DFT results

Compound  Space group  Theory  Remark  Magnetic moment [Bohr magnetons per atom]  experiment
rhombohedral Cu3Ni  R-3m  r²SCAN  -  0.09  -
C15 Fe2Hf  -  r²SCAN  -  1.23  net moment 1.12 μB/atom (at 4.2 K)
orthorhombic FeLa2RhTe6  Cmcm  r²SCAN+rVV10  -  0.37  -
half-Heusler NiSnZr  F-43m  r²SCAN  -  0.00  -
monoclinic Cl6Na3Ti  P2_1/c  r²SCAN+U  -  0.10  -
FeZrTe2  Pmna  r²SCAN+rVV10  -  0.00  -
monoclinic Ag2GeTe3  Cc  r²SCAN  -  0.00  -
6H-Ba3Ir2O9Sc  -  r²SCAN  the magnetic order is undecided  0.05  -
CrAg3S4  P-43m  HSE06  -  0.17  -
La4Ni  I4/m  r²SCAN  -  0.00  -
triclinic As2CuO8Zn2  P-1  r²SCAN+U  -  0.00  -
orthorhombic FO35Pb12TcTi11  Fmm2  r²SCAN  -  0.00  -
orthorhombic Bi2ClIO2  Pmma  r²SCAN+rVV10  -  0.00  -
monoclinic Ni2Sb2Te5  C2/m  r²SCAN+rVV10  -  0.00  -
ZrZn  Pm-3m  r²SCAN  -  0.00  -
NiPdCuAu  I-4m2  r²SCAN  -  0.25  -